Computed values

[r2SCAN] NbPd12Ga3 in P4/mmm: electrons per atom (filled shells, Nb 4d) = 3.9, band centre from the Fermi level (filled shells, Nb 4d) = -3.32 eV, electrons per atom (filled shells, Pd 4d) = 9.3, band centre from the Fermi level (filled shells, Pd 4d) = -2.87 eV, electrons per atom (filled shells, Ga 4s) = 1.2, band centre from the Fermi level (filled shells, Ga 4s) = -6.35 eV
[r2SCAN+rVV10] MnC6H2O4N2·2H2O in P-1: volume = 9 Å³/atom [lab value: volume = 10.04 Å³/atom (293 K, diffraction)]
[r2SCAN+rVV10 with HSE06 band edges] α-hafnium molybdate, C at the O position, site multiplicity 12, Wyckoff letter i, coordinates 0.05, 0.36, 0.8: zero phonon line (electron capture at charge +4) = 2.34 eV, relaxation energy (electron capture at charge +4) = 0.94 eV, mean phonon energy (electron capture at charge +4) = 76 meV, classical barrier to nonradiative capture (electron capture at charge +4) = 0.51 eV, emission peak if radiative (electron capture at charge +4) = 1.39 eV, emission width at 300 K (electron capture at charge +4) = 0.66 eV
[PET-OMat-S (machine-learned potential)] IrPtSn4 in P4/mmm, -1.6% isotropic strain within the (001) plane: lowest optical phonon at the zone centre (negative if imaginary) = 75.51 cm⁻¹
[r2SCAN] Sc2ZnSi in P21/m: magnetic moment = 0.1 μB/atom
[r2SCAN] Mg6AuZn in I4/mmm: permittivity at 633 nm (ε1) = -30, permittivity at 633 nm (ε2) = 14
[r2SCAN] Sc3GaO in Cmcm: interband ε2 (0.5 eV) = 31, interband ε2 (0.75 eV) = 23, interband ε2 (1 eV) = 19, interband ε2 (1.25 eV) = 16, interband ε2 (1.5 eV) = 15, interband ε2 (2 eV) = 13
[r2SCAN] zinc oxide (ZnO), defect pair of Mg at the Zn position and N at the O position (remark: the host may rearrange around Mg_Zn–N_O(+3); the host may rearrange around N_O(+3)): binding energy (positive if they attract) (Mg_Zn(0) + N_O(+3) → Mg_Zn–N_O(+3)) = -0.14 eV
[r2SCAN] Ag3Cu2 in R-3m, (10-11)-oriented surface, t_film = 12.0 Å: mean distance to the nearest neighbour = 2.592 Å, distance between the film's outermost nuclei = 11.65 Å, shortest distance between two atoms = 2.395 Å
[r2SCAN] MnCrVS4 in Cm: mean Bader charge (Mn) = 1.29 e, mean Bader charge (Cr) = 1.38 e, mean Bader charge (V) = 1.40 e, mean Bader charge (S) = -1.02 e
[r2SCAN] BaLu2S4 in Pnma: electron effective mass = 0.47 m_e
[HSE06] Al3N2P in P3m1: calculated band gap = 0.0 eV
[r2SCAN] Ni5Zn in P-62m: permittivity at 633 nm (ε1) = -13, permittivity at 633 nm (ε2) = 18
[r2SCAN with HSE06 band edges] NbO(AsO4) in P4/n, Cl at the O position, multiplicity 2, Wyckoff letter c, fractional position 0.25, 0.25, 0.73 (remark: further charges may be stable): zero phonon line (hole capture at charge 0) = 4.01 eV, relaxation energy (hole capture at charge 0) = 0.57 eV, mean phonon energy (hole capture at charge 0) = 101 meV, lower bound on the Huang Rhys factor (hole capture at charge 0) = 5.6, classical barrier to nonradiative capture (hole capture at charge 0) = 5.26 eV, emission peak if radiative (hole capture at charge 0) = 3.45 eV
[r2SCAN+rVV10] Li4Y3UTe8 in R-3m: field gradient Vzz (Y) = -0.46 ×10²¹ V/m², field gradient's asymmetry (Y) = 0.24
[r2SCAN] Na15Sn4 in I-43d: volume = 29 Å³/atom [lab value: volume = 29.85 Å³/atom (diffraction)]
[r2SCAN] Fr2YAgF6 in Fm-3m: calculated least direct gap = 3.99 eV, calculated band gap with spin-orbit coupling = 3.70 eV, calculated least direct gap with spin-orbit coupling = 3.91 eV
[r2SCAN+rVV10] CdBiSb in C2: states at Fermi level with spin-orbit coupling = 0.13 per eV per atom
[r2SCAN] Sc4Pd3Cu in P4/mmm, (110)-oriented surface: work function = 3.6 eV
[PBEsol] Au2Cu3Al2 in C2/m: bulk modulus = 148 GPa
[r2SCAN] AgCuAl2S4 in I-42m: field gradient Vzz (Al) = 0.90 ×10²¹ V/m², field gradient's asymmetry (Al) = 0.00, quadrupole coupling size (Al) = 3.17 MHz, highest NQR line (Al) = 0.952 MHz, field gradient Vzz (S) = -6.04 ×10²¹ V/m², field gradient's asymmetry (S) = 0.71
[r2SCAN+rVV10] magnesium polonide (MgPo) in F-43m: relative energy of the rock-salt form = 34 meV per atom
[PBE0] cadmium telluride (CdTe), cell and ions relaxed in r2SCAN+rVV10: calculated band gap = 2.2 eV [lab value: band gap = 1.44 eV]
[PBEsol+DMFT] Nb5W in Cmmm: calculated band gap = 0.0 eV